According to r²SCAN, CaCu3O4 (space group Pm-3n) has an effective mass of electrons of 1.80 m_0.

According to r²SCAN, InGeNbO6 (space group P42nm) (absolute temperature 300 K) has a 50% quantile of the κL-weighted phonon frequency distribution for a 100 nm grain size of 107 1/cm and a 90% quantile of the κL-weighted phonon frequency distribution for a 100 nm grain size of 245 1/cm.

At the r²SCAN+rVV10 level, Ba2Cu2ThSe5 (space group C2/m) shows an elastic constant C44 of 25.7 GPa, an elastic constant C55 of 29.1 GPa, an elastic constant C66 of 37.0 GPa, an elastic constant C15 of -0.8 GPa, an elastic constant C25 of 0.7 GPa and an elastic constant C35 of -8.9 GPa.

In experiments on unstrained GaN (zincblende, F-43m), the band gap is 3.3 eV (low temperature). According to HSE12s, zinc-blende GaN (space group F-43m) (+2.4% biaxial strain in the (110) plane) has a calculated electronic band gap of 2.78 eV.

According to r²SCAN with spin–orbit coupling, holes in BiScO3 (space group Pnma) has a thermopower at room temperature for a doping level of 1e+18 cm⁻³ of 705 μV/K, a thermopower at room temperature for a doping level of 1e+19 cm⁻³ of 507 μV/K, a thermopower at room temperature for a doping level of 1e+20 cm⁻³ of 310 μV/K and a thermopower at room temperature for a doping level of 1e+21 cm⁻³ of 125 μV/K.

According to r²SCAN, the (110) surface of In3Ti2S8 (space group Imm2) has a surface formation energy of 0.25 J/m^2.

When CaO (Fm-3m) is measured, the volume is 13.94 Å³/atom (298 K, diffraction). At the r²SCAN level, B2 CaO shows an atomic volume of 12.2 A^3/atom.

At the r²SCAN level, Mg2YSbO6 (space group R-3) (at the lattice parameters of Mg2BiSbO6) shows a wavenumber of the lowest-lying optical phonon at the Brillouin zone centre (negative if imaginary) of 146.8 1/cm, an average high-frequency dielectric constant of 3.350, a long-wavelength refractive index n∞ averaged over polarisation directions of 1.830 and a birefringence n∥ − n⊥ relative to the optic axis of 0.016.

According to r²SCAN+U, TiReO4 (space group I41md) has a bulk modulus of 251 GPa.

At the HSE06 level, B on Si's site next to Si on N's site in beta-Si3N4 (space group P63/m) (remark: B_Si–Si_N(-2) can rearrange into a lower defect; B_Si–Si_N can rearrange into a lower defect) shows a binding energy of the complex ((B_Si-Si_N)′′ from B_Si′ + Si_N′, energy cost of separating the pair) of 0.21 eV.

At the r²SCAN+rVV10 with HSE06 band edges level, Pt(111) bonded to LiF(001) shows an n-type SBH of 7.50 eV.

According to r²SCAN, CrFe2Ni (space group P4/mmm) (pressurized to 2.5 GPa) (remark: doubtful) has an atomic volume of 11.5 A^3/atom.

At the r²SCAN level, Aurivillius-phase PbBi2Nb2O9 (space group Cmc21) (remark: without LO-TO splitting) shows a highest-frequency Γ mode without LO–TO splitting of 883 1/cm.

At the HSE06 level, the vacancy-fluorine pair (V_Ca–F_i) in CaF2 (space group Fm-3m) (remark: v_Ca–F_i(-3) may not be converged) shows a spin magnetic moment in the -3 charge state of 0 Bohr magnetons.

At the r²SCAN with spin–orbit coupling level, hole-type charge carriers in BaMg2FeH8 (space group P-3m1) (remark: The holes are so heavy that they may hop rather than move in bands, which the calculation assumes) shows a thermopower at room temperature for a doping level of 1e+18 cm⁻³ of 791 μV/K, a thermopower at room temperature for a doping level of 1e+19 cm⁻³ of 593 μV/K, a thermopower at room temperature for a doping level of 1e+20 cm⁻³ of 394 μV/K and a thermopower at room temperature for a doping level of 1e+21 cm⁻³ of 195 μV/K.

According to HSE06, Fr3Sn2Br7 (space group I4/mmm) has a calculated electronic band gap of 1.32 eV.

At the r²SCAN level, BaCaGa4O8 (space group P-31m) shows a ΔE_hull of 0.0 meV/atom, a cohesive energy Ec of 5.19 eV atom⁻¹ and a crystallographic density Dx of 5.07 g/cm3.

At the r²SCAN level, BaMg2CoGa (space group P4/mmm) shows a ⟨q_Bader⟩(Ba) of 0.98 e, a ⟨q_Bader⟩(Mg) of 1.19 e, a ⟨q_Bader⟩(Co) of -2.74 e and a ⟨q_Bader⟩(Ga) of -0.62 e.

At the r²SCAN level, MnPd6Au (space group P4/mmm) shows an electron occupation of the 3d subshell per manganese atom of 5.4, a normalized first moment of the occupied Mn 3d projected density of states about EF of -2.85 eV, an electron occupation of the 4d subshell per palladium atom of 9.3, a normalized first moment of the occupied Pd 4d projected density of states about EF of -2.49 eV, an electron occupation of the 5d subshell per gold atom of 9.7 and a normalized first moment of the occupied Au 5d projected density of states about EF of -4.08 eV.

At the r²SCAN level, BaGa5 (space group P6/mmm) shows an average DOS within approximately ±0.2 eV of the Fermi level of 0.446 states/eV per atom, an intraband plasma frequency ωp (isotropic average) of 6.351 eV, an ab-plane unscreened plasma frequency of 7.460 eV, a c-axis Drude plasma frequency of 3.115 eV, an orientation-averaged ρλ product of 11.77 10⁻¹⁶ Ω m² and a product of resistivity and electron mean free path in the ab plane of 8.954 10⁻¹⁶ Ω m².

At the r²SCAN level, Hf3ZrPt2 (space group P4mm) shows an ε″ (interband, 0.5 eV) of 35, an ε″ (interband, 0.75 eV) of 34, an ε″ (interband, 1 eV) of 29, an ε″ (interband, 1.25 eV) of 27, an ε″ (interband, 1.5 eV) of 26 and an ε″ (interband, 2 eV) of 30.

According to HSE06, 6H-perovskite Ba3LuRu2O9 has a clamped-ion dielectric permittivity ε(∞) of 5.74, a refractive index (RI) of 2.40, a double refraction of 0.551, a normal-incidence reflectance below the band gap of 0.169 and an αe of 31.4 Å³ per formula unit.

At the DD-r²SCANH with spin-orbit coupling level, Ba2Sr2CaTi5O15 (space group Pm) shows a lowest direct band-to-band transition energy minus band gap in DD-r2SCANH of 0.37 eV.

At the HSE06 level, B3N2P (space group C222) shows a calculated electronic band gap of 2.41 eV.